DFT results

AgCu6 in I4/mmm
functional: DFT (r2SCAN)
shear modulus: 45.5 GPa
Young's modulus: 124 GPa
Poisson ratio: 0.36
density: 9.42 g/cm³
hydrostatic bulk modulus: 150 GPa
universal anisotropy index: 2.8

Al6P2AsSb3 in P3m1, (11-20) biaxial strain, ε = +1.5%
functional: DFT (r2SCAN)
energy relative to the unstrained cell: 4.996 meV/atom
mean in-plane stress, positive in tension: 2.092 GPa

ThBaTe3 in Pnma, temperature: 900, bands: hse06, carriers: holes, doping: 19
functional: AMSET without the carriers' screening of phonons (r²SCAN's bands fitted to HSE06's, with spin-orbit coupling)
mobility of holes at 900 K by AMSET: 2 cm²/(V s)
mobility of holes at 900 K by AMSET along the second-best axis: 3 cm²/(V s)
share of polar phonons in the pure crystal's scattering of holes at 900 K: 97 %
rate at which polar phonons scatter holes in the pure crystal at 900 K: 629.5 per ps
mobility with 10¹⁹ holes per cm³ at 900 K by AMSET: 2 cm²/(V s)
conductivity with 10¹⁹ holes per cm³ at 900 K by AMSET: 4 S/cm

SrFeAsO in P21/m
functional: DFT (r2SCAN)
volume: 18 Å³/atom

MnZr5 in C2/m
functional: DFT (r2SCAN)
mean Bader charge (Zr): 0.23 e
mean Bader charge (Mn): -1.16 e

Cu2SiSe3 in Imm2, 2 GPa
functional: optB88-vdW
density of states within about 0.2 eV of the Fermi level: 0.112 states/eV per atom

CuGa5S8 in C2
functional: DFT (r2SCAN)
largest longitudinal e: 0.10 C/m²
largest longitudinal d: 1.1 pC/N
largest shear d: 2.3 pC/N
size of hydrostatic d: 0.2 pC/N
largest longitudinal g: 13.7 mV m/N
largest thickness coupling k2: 0.1 %

BaO (barium monoxide) in P42/mnm
functional: DFT-PBEsol
lowest optical phonon at the zone centre (negative if imaginary): 29.32 cm⁻¹

CuRu3Sc4 in P4/mmm
functional: DFT (r2SCAN)
quadrupole coupling size (Cu): 1.16 MHz
highest NQR line (Cu): 0.582 MHz

TlAgZnF6 in P-31c
functional: hybrid DFT (HSE06)
calculated band gap: 2.3 eV

AlSb (aluminium antimonide) in P63mc
functional: DFT (r2SCAN)
electronic permittivity by r2SCAN: 10.11
experiment: AlSb (F-43m): electronic permittivity 10.24

PbCl2-type cadmium(II) fluoride
functional: r²SCAN+SOC
volume: 12 Å³/atom
experiment: CdF2 (Fm-3m): volume 13.03 Å³/atom (diffraction)